Simulation summary

CaSi₂Al₂ (P4/nmm) / PET-OMat-S (machine-learned potential) / compression modulus 66 GPa
ZnSb2Te (R3m) / r²SCAN+rVV10 / compression modulus 35 GPa
MnTiHfSr₃O₉ (P3m1) / MACE-MPA-0 (machine-learned potential) / compression modulus 149 GPa
Sc₂Sr₂Ge₂O (I4/mmm) / DFT-r2SCAN / compression modulus 62 GPa
Ca2MgAu2Ga3 (Cm) / DFT-r2SCAN / compression modulus 66 GPa
Mg₂YSi₂ (P4/mmm) / DFT-r2SCAN / compression modulus 74 GPa
MnCrW₂ (Fm3̄m), lattice fixed to that of Nb₂CrMn / SevenNet-l3i5 (machine-learned potential) / compression modulus 126 GPa
Zr2AgGa3 (Cm) / DFT-r2SCAN / compression modulus 121 GPa
Cs₃Sb₂Br₉ (cesium antimony bromide) (P3̄m1) / r²SCAN+rVV10 / compression modulus 16 GPa; vs experimental value: bulk modulus = 13.1 GPa (trigonal layered halide perovskite, powder, high-pressure synchrotron XRD)
Ag₃MgCa₂ (P3̄m1) / DFT-PBEsol / compression modulus 49 GPa
Te (tellurium) (P3₁21) / PET-OMAD-S (machine-learned potential) / compression modulus 33 GPa; vs experimental value: bulk modulus = 23 GPa (298 K)
Li₂GeO₃ (lithium metagermanate) (Cmc2₁) / HSE06+D3 / compression modulus 82 GPa